Computed values

Ni2In-type SrF2 (6 GPa) was studied in HSE, where its volume equals 13 A^3/atom. In experiments on SrF2 (Fm-3m) at ambient pressure, the volume is 16.26 Å³/atom (diffraction).